Formula; Space group; Case; observed; Theory; Remark; Result
L10 NbIr; -; -; bulk modulus = 301 GPa (CuAu type); BLYP; -; bulk modulus B 231 GPa
YNi2Sn2; I4/mmm; -; -; r2SCAN; -; "ħω_p (intraband, unscreened) 4.93 eV; smallest eigenvalue of the unscreened plasma frequency tensor 4.59 eV; lowest plasmon energy 14.38 eV; opaque-surface solar absorptance α_sol 46 %; visible light transmission (VLT) through a 10 nm film 36 %; width of the photon-energy range with hyperbolic dispersion 0.00 eV"
Mn1 Pd7; Fm-3m; -; -; r2SCAN; -; "largest atomic magnetic moment 4.27 μB; magnetisation μ_0M 0.63 T; spin polarization ratio at the Fermi energy (absolute value) 56 %"
As2 Ca3; P-3m1; -; -; r2SCAN+rVV10 and r2SCAN; -; "frequency of the strongest IR mode 222 1/cm; intensity of the strongest infrared line 657 km/mol; sum of infrared (IR) band intensities 1603 km/mol; maximum polar-mode LO frequency ω_LO 267 1/cm"
Ni(111) on TiO2(001) (brookite structure); -; -; Ni on TiO2: work of adhesion = 1.76 J/m² (liquid metal, sessile drop); r2SCAN+rVV10; this method failed a lab check: a work of adhesion's change between two substrates; "ideal work of separation 1.48 J m-2; adhesion work (no more than twice the surface energy of the metal) 1.48 J m-2; wetting angle θ 114 degrees"
a-O0.6667Zr0.3333; -; carbon interstitial; -; HSE06; "this method failed its lab check; a learned potential made the glass"; "standard deviation over sites of the +4/+3 transition level above the valence band edge 0.54 eV; standard deviation over sites of the +3/+2 transition level above the valence band edge 0.46 eV; standard deviation over sites of the +2/+1 transition level above the valence band edge 0.22 eV; standard deviation over sites of the -1/-2 transition level above the valence band edge 0.25 eV; standard deviation over sites of the -2/-3 transition level above the valence band edge 0.32 eV; standard deviation over sites of the -3/-4 transition level above the valence band edge 0.30 eV"
Ba1 La4 Sb5; Immm; -; -; r2SCAN+rVV10; -; "plasma energy 2.25 eV; rms band velocity at the Fermi level 3.40 ×10⁵ m/s; ρλ 36.2 ×10⁻¹⁶ Ω m²; plasma frequency along the direction where it is lowest 1.97 eV; max. plasma freq. 2.45 eV; resistivity–mean free path product along the best axis 30.4 ×10⁻¹⁶ Ω m²"
Co2 Ga2 Ir2 Mn1 Ti1; P-4m2; -; -; r2SCAN; -; electronic DOS at the Fermi energy 0.21 per eV per atom
Cd3 Mg1 Se1 Te3; P3m1; -; -; HSE06; -; "calculated direct band gap 1.405 eV; hole effective mass m_h* harmonically averaged over directions 0.324 m₀"
CuAu-ordered AgInS2; -; -; AgInS2 (R-3m): volume = 19.76 Å³/atom (diffraction); SOGGA; -; volume per atom 23.5 Å3/atom
B2 Nb1 V1; Amm2; -; -; r2SCAN; -; "C44 211 GPa; C55 204 GPa; C66 262 GPa"
Cr4 Nb2 Si5; Ibam; -; -; r2SCAN; -; "Nb-site V_zz -2.66 ×10²¹ V/m²; η of the EFG at Nb 0.47; absolute value of the nuclear quadrupole coupling constant of niobium 20.6 MHz; highest pure quadrupole resonance frequency of niobium 3.37 MHz"
Cs3InCl6; R-3; -; -; HSE06; -; calculated band gap 5.19 eV
S1 Se2; C2; -; -; r2SCAN+SOC; -; "spin-splitting energy ΔE (VB) 16 meV; valence-band spin-splitting coefficient α 0.35 eV Å; SOC-induced conduction-band spin splitting 4 meV"
Cr1 Mn1 Si1 V1; F-43m; -; -; r2SCAN; -; "magnetic moment on the vanadium atom -1.05 μB; magnetic moment on the chromium atom 1.61 μB; magnetic moment on the manganese atom 1.48 μB; magnetic moment on the silicon atom -0.04 μB"
Co3 Fe1 Se4; Cm; -; -; r2SCAN; -; electronic DOS at the Fermi energy 0.092 per eV per atom
Ba3 Ga1 Sn3; C2/m; Sn-119 Moessbauer spectrometry; -; r2SCAN; -; average isomer shift relative to CaSnO3 or SnO2 2.09 mm/s
Bi1 S6 Sb2 Sc1; R3m; -; -; r2SCAN+D3(BJ)-ATM; -; calculated band gap 1.07 eV
anti-CdI2-type Ti2O; -; -; -; PBEsol; -; mean density of states in a window of roughly ±0.4 eV centred on E_F 0.429 states/eV per atom
Ba1 Rh1 Si2; Cmcm; -; -; r2SCAN; -; "average Bader volume per Ba atom 26.8 Å3; average Bader volume per Rh atom 21.4 Å3; average Bader volume per Si atom 19.2 Å3"
Co3 Ti4 V1; Pmmm; -; -; r2SCAN; -; ΔH_f -0.28 eV per atom
Cu1 H2 O8 S2; P2_1/c; -; -; r2SCAN+U+rVV10; -; volume per atom 11.0 Å3/atom
P3 Rb2; Fmmm; -; -; r2SCAN+rVV10; -; "B/G ratio 1.98; longitudinal sound velocity 3.40 km s⁻¹; transverse wave speed c_T 1.87 km s⁻¹; mean acoustic wave velocity 2.08 km s⁻¹; Debye temperature (Θ_D) 197 K; minimal lattice thermal conductivity (k_min) 0.40 W m-1 K-1"
Mg3 Ni2 Y2; C2/m; -; -; r2SCAN; -; ΔH_f -0.23 eV per atom
La2 Pt3 Sn1; P6_3/mmc; -; -; r2SCAN; -; electronic DOS at the Fermi energy 0.78 per eV per atom
L10 AgSbTe2; -; -; AgSbTe2 (alloy, Fm-3m): band gap = 0.38 eV (infrared diffuse reflectance edge); HSE06; -; calculated band gap 0.00 eV
Y2ScRuGa3Ge2; Amm2; -; -; r2SCAN; -; orbital-resolved DOS at E_F for Ge 4p (eV⁻¹ per Ge atom) 0.12
Cl1 I3 Sn1; P6_3mc; -; -; evGW0@r2SCAN; -; calculated band gap 4.40 eV
Al2 Au1 Ti3; P4/mmm; -; -; MACE-MPA-0 (machine-learned potential); -; min. optical phonon freq. at Γ (imag. as negative) 78.12 1/cm
(0 0 1)-oriented Ga1 Rh5 Y6 surface; Immm; 14.5 Å thin film; -; HSE06; doubtful: it includes the strain energy of another functional's geometry; surface formation energy 1.25 J m-2
KAuCdS2; P2/c; -; -; GLLB-SC; -; hole effective mass m_h* harmonically averaged over directions 1.091 m₀
Al1 F1 O1; Pmmn; -; -; r2SCAN+rVV10; -; "exfoliation energy 21.4 meV/Å^2; E_exf per atom 37 meV per atom; ionization potential (IP) of the isolated layer 8.23 eV; electron affinity (EA) of a single layer 1.40 eV; geometric thickness of one layer (without vdW radii) 3.98 Å"